AgBrCl (space group C2/m) was studied in r2SCAN+rVV10, where its ρ equals 5.00 g/cm3, its energy above the convex hull of competing phases equals 34 meV atom⁻¹ and its atomization energy per atom equals 2.41 eV per atom.
GaAl2P3 (space group I-4m2) (-0.8% uniaxial strain along [001]) was studied in PBE0@PBE (remark: doubtful: the k-mesh, or the interpolation on it, may be too coarse), where its computed bandgap equals 2.82 eV.
Within r2SCAN, manganese diphosphide (MnP2) (space group Pnnm) is found to have a net magnetic moment μ of 0.00 Bohr magnetons per atom.
MoReCl7 (space group P21/c) was studied in r2SCAN+U+rVV10, where its ρ equals 4.02 g/cm3.
Within PBEsol, Li2SO4·H2O (space group P1) is found to have a net magnetic moment μ of 0.00 Bohr magnetons per atom.
Within PBEsol, ordered BaMg0.5Cd1.5 (space group R-3m) is found to have a logarithmic average phonon frequency ω_log of 7.0 meV, a clean-limit London penetration depth of 74 nm, a clean-limit coherence length of 37 nm, a Fermi-surface variation of the superconducting energy gap Δ of 19 % and a λ⟨ω²⟩ of 84 meV².
NbTa2C3 (space group P-3m1) (keeping the HfTa2C3 lattice) was studied in r2SCAN (remark: doubtful), where its in-plane ρλ product equals 7.545 10⁻¹⁶ Ω m².
Within PBE, BaB8C (space group P4/mmm) is found to have a computed bandgap of 0.18 eV.
NaBeN (space group P4/nmm) (temperature: 300, carriers: electrons, doping: 19) was studied in r2SCAN's bands with HSE06's correction to the gap (without spin-orbit coupling), where its computed bandgap used in the calculation equals 3.67 eV.
AgCdAl8 (space group P4mm) was studied in linear response in r2SCAN, where its electron-phonon coupling constant λ equals 0.43.
Within r2SCAN, Pd4Cu3In (space group P4/nmm) is found to have an average volume per atom of 14.2 Å³ per atom.
Within r2SCAN, LiCuO (space group I4/mmm) is found to have a formation energy of -1.30 eV per atom. Experiment gives it a formation enthalpy of -391.9 kJ/mol (powder, 298 K, oxide melt drop solution calorimetry).